Calculated properties

compound; symmetry; case; experiment; method; remark; result
intermetallic GdPd3; Pm-3m, cubic; -; formation enthalpy = -319 kJ/mol (powder, direct synthesis calorimetry); r2SCAN+D3; -; formation enthalpy -0.87 eV/atom
niobium iron hydride (Nb3Fe3H); Fd-3m, cubic; double counting: fixed, bands: pbesol, kelvin: 600; -; PBEsol+DMFT at 600 K with a fixed double counting, paramagnetic; -; "charge gap of the paramagnetic DMFT solution 0.0 eV; DMFT mass enhancement 1.70; coefficient of the T-linear electronic heat capacity per formula unit in DMFT 39.7 mJ/(mol K²); largest screened local moment along one axis from paramagnetic DMFT 0.79 Bohr magnetons; maximum DMFT instantaneous local moment √⟨m_z²⟩ 1.98 Bohr magnetons"
Sc3InN (110) on top of Au (111), lattice match 4; -; -; -; r2SCAN+rVV10; -; "work of interfacial separation 2.90 J/m2; minimum interfacial distance 2.65 Å; ΔΦ (Sc3InN relative to Au) -2.37 eV"
C4O6; P21/c, monoclinic; at 8 GPa; -; rVV10; -; volume per atom 9.0 Å3/atom
intermetallic Mg2InAl; Pmmm, orthorhombic; -; -; r2SCAN meta-GGA; -; "partial DOS of In 5s states at E_F per eV and In atom 0.086; partial DOS of In 5p states at E_F per eV and In atom 0.43; partial DOS of Al 3p states at E_F per eV and Al atom 0.43"
scandium ruthenium telluride (Sc4RuTe); P21/m, monoclinic; -; -; r2SCAN meta-GGA; -; "real dielectric function ε_1(633 nm) 4.1; ε_2 at 633 nm 15"
intermetallic PdPt2Al3; P4/mmm, tetragonal; -; -; r2SCAN+rVV10; -; density of states within about 0.2 eV of the Fermi energy 0.291 states/eV per atom
Na2Cu3Ge4O12; P-1, triclinic; -; -; r2SCAN meta-GGA; the magnetic order is undecided; "largest atomic magnetic moment 0.68 Bohr magnetons; saturation magnetic polarisation J_s 0.05 T; lowest energy among non-FM spin configurations, referenced to FM -24 meV per magnetic atom"
indium aluminum nitride (In2Al3N5); I-4m2, tetragonal; -; -; HSE06 hybrid DFT; -; formation enthalpy -0.79 eV/atom
titanium gallium carbide (Ti3GaC); Cmmm, orthorhombic; -; -; r2SCAN meta-GGA; -; "lattice parameter a 5.797 Å; lattice parameter b 12.08 Å; c lattice constant 4.099 Å"
magnesium manganese oxide (MgMn6O12); Cc, monoclinic; -; -; r2SCAN+U shifted to the HSE06 gap; -; "energy at which direct absorption first reaches 1 per micrometre 2.91 eV; theoretical absorption onset relative to the band gap 0.04 eV; energy at which direct absorption first reaches 10 per micrometre 3.32 eV; absorption coefficient at 589 nm from direct transitions 0.00 per μm; η_max of an ideal 0.5 μm thick solar cell (direct transitions only) 5.6 %"
calcium arsenide (Ca5As4); Cmce, orthorhombic; at 300 K; -; r2SCAN+rVV10; -; "phonon frequency below which 50% of the heat is carried for a grain size of 100 nm 59 cm^-1; phonon frequency below which 90% of the heat is carried for a grain size of 100 nm 155 cm^-1"
Sr2Zn3(PO4)2(TeO3)2; P21/c, monoclinic; -; -; r2SCAN meta-GGA; -; "principal component of the electric field gradient at the tellurium site -48.4 ×10²¹ V/m²; electric field gradient asymmetry η at the tellurium nucleus 0.17"
CsZn2BO3Cl2; R32, rhombohedral; neutral interstitial B, 36-atom cell; -; DFT (PBEsol); -; "total spin moment per cell 1 Bohr magnetons; highest spin moment of any atom 0.103 Bohr magnetons"
C14H8Cu2N6O; C2/c, monoclinic; C monovacancy, site 8f at 0.05 0.29 0.44, in equilibrium with the phases into which the crystal would decompose; -; r2SCAN+rVV10 with HSE06 band edges; further charges may be stable; "defect formation energy at the valence band maximum (q = 0) 2.44 eV; defect formation energy at the valence band maximum (q = -1) 2.96 eV; defect formation energy at the valence band maximum (q = -2) 5.73 eV"
cesium potassium indium iodide (CsK2In2I5); C2/m, monoclinic; -; -; DFT (PBEsol); -; "mean nearest-neighbour (NN) distance of cesium for a coordination number of 6 3.720 Å; mean nearest-neighbour (NN) distance of potassium for a coordination number of 6 3.509 Å"
intermetallic Ni6IrPt; P4/mmm, tetragonal; -; -; r2SCAN+SOC; -; magnetic polarization J (spin only) 0.80 T
AgIn2AsS2; I-4m2; Mg on In's site; -; r2SCAN+rVV10 with HSE06 band edges; -; "ε(0/-) − E_v 0.06 eV; E_c − ε(0/-) 0.74 eV"
amorphous Hf68Ti32 oxide; -; -; -; r2SCAN with HSE06's shift; a learned potential made the glass; "theoretical Tauc gap energy E_T 4.284 eV; index of refraction at 633 nm 2.180"
IrPt2Sb6; P-31m; 193Ir Mössbauer spectrum; -; r2SCAN meta-GGA; -; isomer shift (IS) at the Ir site relative to Ir metal -0.79 mm/s
zirconium manganese antimonide (ZrMnSb); P4/nmm, tetragonal; -; -; WC; doubtful: it includes the strain energy of another functional's geometry; formation enthalpy -0.34 eV/atom
intermetallic Ta2Nb5; I4/mmm, tetragonal; -; -; r2SCAN meta-GGA; -; "D(E_F) with spin-orbit interaction 1.33 per eV per atom; cohesive energy including spin-orbit coupling 6.69 eV/atom"
potassium magnesium phosphide (KMgP); P4/nmm, tetragonal; -; -; r2SCAN meta-GGA; -; theoretical minimum direct band gap 2.35 eV
Nb4GaB2P; P-6m2, hexagonal; -; -; r2SCAN meta-GGA; -; volume per atom 14.7 Å3/atom